First-principles data

Ti2NbB6 (space group P6/mmm) was studied in r2SCAN, where its unscreened Drude ħω_p equals 6.23 eV, its lowest plasmon energy equals 23.35 eV, its solar absorptance α$_s$ (opaque) equals 41 %, its luminous transmittance T$_{lum}$ for a 10 nm thin film equals 23 %, its bandwidth of hyperbolic dispersion equals 0.00 eV and its mean imaginary part of the interband dielectric function from 800 to 2500 nm equals 20.
Experiment gives unstrained Mg2SiO4 (Pnma) an optical gap of 8.4 eV (optical absorption and reflectivity). magnesium orthosilicate (Mg$_2$SiO$_4$) (space group P$\bar{3}$m1, no. 164) (+1.5% (0001) biaxial strain) was studied in PBEsol, where its calculated direct band gap equals 4.552 eV.